DFT results

Within HSE06 hybrid DFT, YF3 (Pmmn) is found to have a computed E_gap of 9.2 eV. Within HSE06 hybrid DFT, KLiNpCl5 (C2/c) is found to have a computed E_gap of 3.6 eV. Within HSE06 hybrid DFT, TlRhF5 (C2/c) is found to have a computed E_gap of 1.7 eV. Within MGGAC, Mg2VO3 (Immm) is found to have a computed E_gap of 2.4 eV. Within HISS, a (10-11) slab of Cs2Sb2Al2O7 (P-3m1) (8.7 Å slab) is found to have a computed E_gap of 3.4 eV. Within TM, RbBC (P63/mmc) is found to have a computed E_gap of 0.0 eV. Sc2GeSe (R-3m) (+1.12% shear strain between [0001] and [1-100]) was studied in DFT (PBEsol), where its computed E_gap equals 0.0 eV. Within HSE06 hybrid DFT, SbPS4 (C2221) is found to have a computed E_gap of 2.6 eV. SrMg2Sb2 (P-3m1) was studied in sX-LDA, where its computed E_gap equals 1.2 eV. Within AM05, SrCaAgP (F-43m) is found to have a computed E_gap of 0.0 eV. BaCrPuN4 (P-1) was studied in HSE06 hybrid DFT, where its computed E_gap equals 1.8 eV. Within HSE06 hybrid DFT, YAsS2 (Cm) is found to have a computed E_gap of 1.8 eV. BaRhO6Br (P312) (cell parameters taken from BaRhO6I) was studied in HSE06 hybrid DFT, where its computed E_gap equals 1.6 eV. Within HSE06 hybrid DFT, a (10-10) slab of Ca2Cu4SiGe (P-3m1) (3.5 Å slab) is found to have a computed E_gap of 0.0 eV. LiCu6Ge (P-6m2) was studied in HSE06 hybrid DFT, where its computed E_gap equals 0.0 eV. K2CaSnTe4 (I-42m) was studied in HSE06 hybrid DFT, where its computed E_gap equals 1.8 eV. Within HSE06 hybrid DFT, LiMnCl3 (R-3) is found to have a computed E_gap of 5.2 eV. As measured, PbBiO2Cl (Cmcm) has an optical gap of 2.45 eV (at an unstated temperature, by diffuse reflectance, on a powder). Within DFT (PBEsol), perite PbBiO2Cl is found to have a computed E_gap of 1.9 eV. FeNi12Pt3 (P4/mmm) was studied in r2SCAN meta-GGA, where its computed E_gap equals 0.0 eV. Within HSE06 hybrid DFT, RbBa2BiO5 (Immm) is found to have a computed E_gap of 2.9 eV. Within r2SCAN meta-GGA, CdHfO3 (R-3) (+0.8% isotropic strain within the (10-10) plane) is found to have a computed E_gap of 3.5 eV. Within HSE06 hybrid DFT, La2Ru3 (Cmce) is found to have a computed E_gap of 0.0 eV. Nb3Ru4In (R-3m) (-0.75% isotropic strain within the (0001) plane) was studied in r2SCAN meta-GGA, where its computed E_gap equals 0.0 eV. K3Th2PuSe6 (C2/m) was studied in HSE06 hybrid DFT, where its computed E_gap equals 0.0 eV.